## FeCuSb6 [#12]
DFT-r2SCAN results
Fe-site μ_spin magnitude (incl. SOC): 0.63 μ_B
net spin magnetisation including spin-orbit coupling: 0.49 μB per formula unit

## Ag32Sn7MoSe32 [#8]
r2SCAN+rVV10 results
remark: the magnetic order is undecided
net spin moment: 0.03 μ_B/atom

## CrSBr [#59]
r2SCAN+rVV10 results
E_VBM − E_VBM(opposite spin): 0.43 eV
width of the fully spin-polarized energy window above the CBM: 1.02 eV

## diamond cubic Sn
r2SCAN0 results
K_0: 48 GPa
measured: bulk modulus 43 GPa (diamond cubic (alpha))

## Cu2CdSiSeS3 [Cm]
r2SCAN+rVV10 results
formation energy from the elements: -0.59 eV/atom

## Li2BeI4 [I-42m]
r2SCAN+rVV10 results
modulus of rigidity: 5.9 GPa
Young modulus: 15.5 GPa
negative ratio of transverse to axial strain: 0.31
density: 3.83 g/cm³
bulk modulus of elasticity: 13.2 GPa
universal elastic anisotropy (A_U): 1.5

## HfVMn2 [Fm-3m]
DFT-r2SCAN results
Hf–Mn nearest-neighbor distance: 2.73 angstrom
V–Mn nearest-neighbor distance: 2.73 angstrom

## BiMnFeCmO6 [#4]
r2SCAN+U results
manganese site moment: 2.77 μ_B
iron site moment: 3.38 μ_B
μ_Cm: -6.38 μ_B

## Ag (111) on top of La2SiO5 (100) (X1 oxyorthosilicate type)
r2SCAN+rVV10 results
remark: this method failed a lab check: a work of adhesion's change between two substrates
reversible work per unit area to separate the interface into two free surfaces: 0.77 J/m2
W_ad (capped at 2γ_metal): 0.77 J/m2
contact angle (CA): 112 deg

## CsHgAsS3 [#14]
r2SCAN+rVV10 results
As a-axis RMS displacement at 298 K: 0.127 angstrom
√⟨u_b²⟩ of As at 298 K: 0.135 angstrom
√⟨u_c²⟩ of As at 298 K: 0.134 angstrom
S a-axis RMS displacement at 298 K: 0.146 angstrom
√⟨u_b²⟩ of S at 298 K: 0.151 angstrom
√⟨u_c²⟩ of S at 298 K: 0.140 angstrom

## RhPO4 [#74]
DFT-r2SCAN results
remark: without LO-TO splitting
highest phonon wavenumber at q = 0 (without LO–TO splitting): 1175 cm⁻¹

## B2 ZrOs
the RPA on formation and cohesion (on r2SCAN's orbitals) results
RPA atomization energy per atom: 7.89 eV/atom

## MgNi3Zn4 [P4/mmm]
DFT-r2SCAN results
average volume of magnesium atoms by Bader partitioning: 5.3 Å^3
average volume of nickel atoms by Bader partitioning: 13.8 Å^3
average volume of zinc atoms by Bader partitioning: 13.6 Å^3

## Rb2KGdCl6 [#225]
DFT-HSE06 results
calculated energy band gap: 6.14 eV

## K3NpF6 [#14]
r2SCAN shifted to the HSE06 gap results
static index of refraction (electronic only): 1.45
optical permittivity ε_opt: 2.10
real refractive index (589 nm): 1.46
long-wavelength birefringence: 0.027
birefringence at 589 nm: 0.035
threshold energy for direct absorption of 1 per micrometer: 4.63 eV

## Zr5NiSn3 [P63/mcm]
DFT-r2SCAN results
remark: metallic, and in good metals electrons carry most of the heat
bulk/shear modulus ratio: 1.83
compressional wave velocity: 5.16 km s⁻¹
shear wave velocity: 2.90 km s⁻¹
average elastic wave velocity v_m: 3.23 km s⁻¹
T_D: 348 K
minimum lattice thermal conductivity κ_min: 0.80 W m⁻¹ K⁻¹

## YIr2B2 [#70]
DFT-r2SCAN results
ε″ (interband, 3 eV): 12
ε″ (interband, 5 eV): 8.1

## Li3BO3 [#14], substitutional Be on the B site
r2SCAN with HSE06 band edges results
remark: further charges may be stable
zero-phonon line for electron capture in charge state 0: 4.80 eV
lattice reorganization energy λ (e⁻ capture, initial q = 0): 1.55 eV
mean phonon energy of the q → q − 1 electron-capture transition with q = 0: 82 meV
lower limit of the Huang-Rhys parameter for electron capture at q = 0: 18.9
classical barrier height E_b for radiationless electron capture at defect charge 0: 1.71 eV
PL band maximum ħω_max for radiative capture of a CBM electron in charge state 0: 3.26 eV

## BaNiCl6 [R-3m]
DFT-r2SCAN results
density: 3.456 g/cm³
average nearest-neighbor distance: 2.353 angstrom
cell parameter a: 9.317 angstrom
c lattice constant: 7.835 angstrom
average first-shell bond length around the Cl site: 2.234 angstrom

## Pr9Ga4 [#87]
DFT-r2SCAN results
remark: metallic, and in good metals electrons carry most of the heat
bulk/shear modulus ratio: 2.06
compressional wave velocity: 3.33 km s⁻¹
shear wave velocity: 1.81 km s⁻¹
average elastic wave velocity v_m: 2.02 km s⁻¹
T_D: 193 K
minimum lattice thermal conductivity κ_min: 0.40 W m⁻¹ K⁻¹

## CaV2S3 [#167]
PBEsol+DMFT at 600 K, paramagnetic results
largest instantaneous local magnetic moment along one axis from DMFT: 3.06 μ_B
DMFT long-time local moment along one axis in the paramagnetic state, maximum over sites: 2.93 μ_B
DMFT band gap in the paramagnetic phase: 1.5 eV

## Ti2NiSi2 [#12]
DFT-r2SCAN results
formation energy from the elements: -0.81 eV/atom

## Ti3Co2Ni [#164]
r2SCAN + spin-orbit coupling results
orbital magnetic moment of nickel with spins along c: 0.030 μ_B
m_L(Ni) with spins along the a direction: 0.029 μ_B

## α-BaAl2Ge2, electrons as charge carriers
r2SCAN + spin-orbit coupling results
remark: The undoped crystal's own electrons and holes change the coefficient by 10 μV/K or more up to 10²⁰ per cm³ at 300 K, up to 10²⁰ at 600 K and up to 10²⁰ at 900 K, and the second set's often at heavier doping and lower temperature too. Those values hang on the overlap, and on giving electrons and holes the same relaxation time. r2SCAN can close a real gap. HSE06 gives these bands no gap
maximum S²σ/τ at 300 K: 4.2 ×10¹⁰ W/(m K² s)
maximum S²σ/τ at 600 K: 12 ×10¹⁰ W/(m K² s)
maximum S²σ/τ at 900 K: 21 ×10¹⁰ W/(m K² s)

## RbPCl4 [#12]
DFT-r2SCAN results
band gap E_g neglecting spin-orbit coupling (r2SCAN): 3.57 eV

## Ba2YPd3Sb4 [#115], 121Sb Mössbauer spectroscopy
r2SCAN+rVV10 results
site-averaged isomer shift δ_IS (rel. to InSb): 0.44 mm/s

## C10H10Cl4MnN2 [#15]
DFT-HSE06 results
calculated energy band gap: 1.96 eV

## BaMg2Zn2Ge2 [#166]
DFT-r2SCAN results
elastic constant C11: 84.3 GPa
elastic constant C12: 40.7 GPa
elastic constant C13: 23.6 GPa
elastic constant C33: 99.1 GPa
elastic constant C44: 36.7 GPa
elastic constant C14: 14.1 GPa

## Ti2VMn5B2 [#127]
DFT-r2SCAN results
Mn–B nearest-neighbor distance: 2.12 angstrom
V–Mn nearest-neighbor distance: 2.47 angstrom
Ti–Mn nearest-neighbor distance: 2.55 angstrom

## ordered Ta0.5Nb0.5 [#11]
PET-OMat-S (machine-learned potential) results
K_0: 175 GPa

## TiFe2B4 [Immm]
DFT-r2SCAN results
net spin moment: 0.51 μ_B/atom

## CaAgScS3 [P21/m]
DFT-r2SCAN results
highest phonon frequency ω_max: 349 cm⁻¹
frequency of the highest longitudinal optical (LO) mode at the Γ point: 349 cm⁻¹
average phonon frequency: 185 cm⁻¹
Θ_D from the first moment of the phonon DOS: 355 K
largest gap in the phonon spectrum: 0 cm⁻¹
zero-point energy correction: 34.4 meV per atom